{"compound": "F6 Mg1 Mo1", "space_group": "R-3", "method": "harmonic phonons (r2SCAN+U, with PBE+U's Born charges)", "mean phonon frequency by r2SCAN+U [cm⁻¹]": 292, "top of the phonon spectrum by r2SCAN+U [cm⁻¹]": 695, "zero-point energy by r2SCAN+U [meV per atom]": 54.3, "harmonic heat capacity at 298 K by r2SCAN+U [J/(mol K)]": 164.8}
{"compound": "Mg1 N3 Sr1 V1", "space_group": "P2_1", "method": "r2SCAN, harmonic, at constant volume", "harmonic heat capacity at 298 K by r2SCAN [J/(mol K)]": 110.4}
{"compound": "Ga1 In3 Sb4", "space_group": "P-43m", "method": "PET-OMAD-S (machine-learned potential)", "lowest optical phonon at the zone centre (negative if imaginary) [cm⁻¹]": 41.37, "mean linear thermal expansion coefficient at 300 K [10⁻⁶/K]": 6.699, "mean Grüneisen parameter at 300 K": 0.709, "heat capacity at constant pressure at 300 K [J/(mol K)]": 193.68, "entropy at 298.15 K [J/(mol K)]": 344.40}
{"compound": "Ba1 S2 Sn1", "space_group": "P2_1/c", "method": "PBEsol, harmonic", "ratio of the lowest phonon gap's upper edge to its lower (1 if there is no gap) by PBEsol": 1.28, "zero-point energy by PBEsol [meV per atom]": 26.8, "vibrational entropy at 298 K by PBEsol [J/(mol K)]": 158.0}
{"compound": "B1 rubidium chloride (RbCl)", "system": "pressurized to 1 GPa", "method": "DFT-PBE", "heat capacity at constant pressure at 300 K [J/(mol K)]": 50.88, "entropy at 298.15 K [J/(mol K)]": 93.62, "experiment": "RbCl (Fm-3m) at ambient pressure: standard entropy = 95.9 J/(mol K) (298 K); RbCl (rock-salt, Fm-3m) at ambient pressure: heat capacity = 51.21 J/(mol K) (298 K)"}
{"compound": "rock-salt InP", "space_group": "Fm-3m", "method": "DFT-PBE", "mean linear thermal expansion coefficient at 300 K [10⁻⁶/K]": 19.72, "mean Grüneisen parameter at 300 K": 2.319, "heat capacity at constant pressure at 300 K [J/(mol K)]": 50.56, "entropy at 298.15 K [J/(mol K)]": 77.36, "experiment": "InP (F-43m): linear thermal expansion coefficient = 4.75 10⁻⁶/K (288 to 923 K), Grüneisen parameter = 0.6 (high-temperature value, thermal expansion), heat capacity = 45.4 J/(mol K) (298.15 K, evaluated compilation), standard entropy = 59.8 J/(mol K) (298.15 K, evaluated compilation)"}
{"compound": "Ag1 In1 Li2", "space_group": "F-43m", "method": "DFT-PBEsol", "lowest optical phonon at the zone centre (negative if imaginary) [cm⁻¹]": 129.5, "mean linear thermal expansion coefficient at 300 K [10⁻⁶/K]": 21.61, "mean Grüneisen parameter at 300 K": 1.523, "heat capacity at constant pressure at 300 K [J/(mol K)]": 94.40, "entropy at 298.15 K [J/(mol K)]": 131.88}
{"compound": "B1 Ga1 P2", "space_group": "P3m1", "method": "DFT-PBEsol", "entropy at 298.15 K [J/(mol K)]": 75.40}